Computed values

LaNiO3 [Imma], applied [010]–[001] shear of +2.25% by PBEsol+DMFT → electronic heat capacity coefficient γ 8.845 mJ/(mol K²); vs observed: LaNiO3 (R-3c): Sommerfeld coefficient 11.7 mJ/(mol K²) (on a single crystal)
TaPd2Zn(110) slab [P4/mmm], film thickness 4.0 Å by PBEsol+DMFT → electronic heat capacity coefficient γ 9.216 mJ/(mol K²)
Hf4Mo [C2/m] by PBEsol+DMFT → electronic heat capacity coefficient γ 12.815 mJ/(mol K²)
TiPtAuCu [I-4m2] by PBEsol+DMFT → electronic heat capacity coefficient γ 7.232 mJ/(mol K²)